Calculated properties

Task: estimate the r²SCAN+rVV10 result for Y5SrTe6 (C2/m, monoclinic).
Answer: electric field gradient V_zz at Sr -0.60 ×10²¹ V/m², Sr quadrupolar asymmetry parameter η_Q 0.09, absolute value of eQV_zz/h at the strontium nucleus 4.41 MHz and highest-frequency Sr NQR line 0.734 MHz

Q: What does HSE06 give for oxygen-site nitrogen (N(O)) in scheelite strontium tungstate (I41/a, tetragonal)?
A: The transition level ε(0/-) measured from the VBM is 2.58 eV and the transition level ε(0/-) measured down from the CBM is 3.47 eV.

Q: What does r2SCAN give for Bi4Pd2Rh (C2/m, monoclinic)?
A: The stiffness coefficient c11 is 134 GPa, the stiffness coefficient c12 is 62.2 GPa, the stiffness coefficient c13 is 49.2 GPa, the stiffness coefficient c22 is 119 GPa, the stiffness coefficient c23 is 75.7 GPa and the stiffness coefficient c33 is 122 GPa.

Task: estimate the r²SCAN+U+rVV10 result for MnK3Cl6 (P21/c, monoclinic).
Answer: magnetic moment at the Mn site 3.78 μ_B

Q: What does PBEsol+D3(BJ) give for Mg4RbP2As (P4/mmm, tetragonal)?
A: The elastic stiffness c33 is 52.14 GPa, the elastic stiffness c44 is 12.93 GPa and the Poisson's ratio (Voigt–Reuss–Hill average) is 0.234.

Task: estimate the r2SCAN result for a dilute Sb solute in Ta24W7Sb (Fmmm).
Answer: dissolution energy of the dopant 0.08 eV, E_sol(dopant) at the solubility limit 0.99 eV and volume change per dopant atom 4.8 Å^3

Task: estimate the r²SCAN with HSE06 band edges result for Al on Ge's site in La3CuGeS7 (P63) (in the growth that favours it most) (remark: further charges may be stable).
Answer: formation energy (E_F = E_g/2) -0.62 eV

Task: estimate the r²SCAN+rVV10 result for C2H5ClN6PbS (P21/c, monoclinic).
Answer: Pb 6s electron count per atom (filled states) 1.9, barycentre of the filled part of the Pb 6s band referenced to the valence band edge E_v -6.28 eV, Pb 6p electron count per atom (filled states) 1.2, barycentre of the filled part of the Pb 6p band referenced to the valence band edge E_v -3.32 eV, C 2p electron count per atom (filled states) 2.0 and barycentre of the filled part of the C 2p band referenced to the valence band edge E_v -6.44 eV

Q: What does r²SCAN+U give for FeCaNaF6 (P321, trigonal)?
A: The ⟨q_Bader⟩(Na) is 0.91 e, the ⟨q_Bader⟩(Ca) is 1.71 e, the ⟨q_Bader⟩(Fe) is 2.14 e and the ⟨q_Bader⟩(F) is -0.79 e.

Task: estimate the r2SCAN result for GaCu2BaS4 (I-42m, tetragonal).
Answer: bulk modulus K 63 GPa

Q: What does r²SCAN+SOC give for Hf2N (P-3m1)?
A: The volume is 15 Å³/atom.

Task: estimate the r²SCAN+rVV10 result for Ag2InGaTe2Se2 (C2) (at 300 K).
Answer: 50% thermal conductivity accumulation frequency 29 cm-1 and 90% thermal conductivity accumulation frequency 82 cm-1

Q: What does r²SCAN+rVV10 give for orthorhombic perovskite SrRuO3 (010)/tetragonal Hg2GeSe4 (001)?
A: The shortest interatomic distance across the interface is 2.24 Å and the interfacial dipole is 0.39 eV.

Q: What does PBEsol+DMFT at 600 K with a fixed double counting, paramagnetic give for Co3Fe3LiAsP3 (P-6m2, hexagonal) (double counting: fixed, kelvin: 600)?
A: The charge gap of the paramagnetic DMFT solution is 0.0 eV, the mass enhancement m*/m from DFT+DMFT is 2.00, the Sommerfeld coefficient γ per formula unit from DMFT is 51.9 mJ/(mol K²), the largest long-lived local moment of the paramagnet along a single axis from dynamical mean-field theory is 0.90 μ_B and the largest equal-time local moment along one axis in DMFT is 1.92 μ_B.

Q: What does r2SCAN give for Ga4Zn3Ba2Ge (P-4m2, tetragonal)?
A: The electric field gradient V_zz at Ba is -4.16 ×10²¹ V/m², the Ba quadrupolar asymmetry parameter η_Q is 0.55, the absolute value of eQV_zz/h at the barium nucleus is 23.7 MHz, the highest-frequency Ba NQR line is 12.5 MHz, the electric field gradient V_zz at Ge is -8.33 ×10²¹ V/m² and the Ge quadrupolar asymmetry parameter η_Q is 0.00.

Task: estimate the r²SCAN+U result for SnFe2Ba3O9 (P-3m1, trigonal).
Answer: heat of formation -2.3 eV/atom

Task: estimate the r²SCAN+rVV10 result for Ca2TeI2 (R-3m, rhombohedral).
Answer: E above hull 1 meV atom⁻¹, cohesive energy per atom 3.85 eV/atom, crystallographic density D_x 4.15 g/cm³ and SOC-corrected formation energy -1.864 eV/atom

Task: estimate the r²SCAN+rVV10 shifted to the HSE06 gap result for C10H18N2O7 (Pc, monoclinic).
Answer: lowest photon energy with direct absorption coefficient α_dir ≥ 1 μm⁻¹ 6.80 eV, calculated E_onset − E_g 0.11 eV, lowest photon energy with direct absorption coefficient α_dir ≥ 10 μm⁻¹ 7.51 eV, linear absorption coefficient (direct transitions, 589 nm) 0.00 per μm and ideal solar cell efficiency for a 0.5 μm thick absorber with direct absorption only 0.0 %

Q: What does HSE06 give for AgCNS (Pnnm) (+0.75% biaxial strain in the (001) plane)?
A: The longest C–neighbour distance in the first coordination sphere is 1.158 Å and the out-of-plane strain ε_⊥ for the (001) orientation is -0.457 %.

Task: estimate the MACE-MPA-0+D3(BJ) (machine-learned potential) result for Ga2AlInO6 (Cm, monoclinic).
Answer: wavenumber of the lowest-lying optical phonon at the Brillouin zone centre (negative if imaginary) 96.46 cm-1

Q: What does r²SCAN with HSE06 band edges give for Dy on the In site in ordered In0.75Ga0.25N (Cm) (2a position, fractional coordinates 0.24, 0, 0.91, equilibrated with the crystal's decomposition phases)?
A: The formation energy (E_F = E_g/2) is 0.67 eV.

Q: What does r2SCAN give for Rb2Al2BiAsH2 (Pm) (-2.4% uniaxial strain along [010], other dimensions held) (remark: doubtful)?
A: The hole eff. mass (directional harmonic avg.) is 0.265 m_e.

Q: What does vdW-DF-cx give for LuSe2 (Pma2, orthorhombic) (remark: doubtful: it includes the strain energy of another functional's geometry)?
A: The heat of formation is -1.6 eV/atom.

As measured, TiCu2Rb2S4 (P42/mcm) has a band gap of 2.19 eV (optical absorption).
Q: What does r²SCAN+D4 give for TiCu2Rb2S4 (P42/mcm, tetragonal)?
A: The calculated band-gap energy is 1.8 eV.